Calculated properties

crystal  symmetry  method  result  observed
tetragonal Tl$_2$MnSnTe$_4$  No. 121  r2SCAN  unit cell dimension a 8.648 Å; cell parameter along the c axis 7.129 Å; mass per unit volume 6.807 g/cm³; mean NN distance 2.976 Å  a = 8.45 Å
wurtz-stannite Li$_2$CdSnS$_4$  -  HSE06  theoretical bandgap energy 3.07 eV  band gap = 3.26 eV (powder, diffuse reflectance)
monoclinic TiMo$_3$  No. 11  r2SCAN  spectral extent of optical hyperbolicity 0.00 eV; average imaginary part of the interband relative permittivity (800–2500 nm) 57  -
monoclinic MgMnMo$_2$N$_4$  No. 13  r2SCAN shifted to the HSE06 gap  refractive index n for 589 nm light polarised nearly normal to the b–c plane 3.54; RI at 589 nm (7° from the c axis) 4.12; refractive index at 589 nm for light polarized along b 4.13  -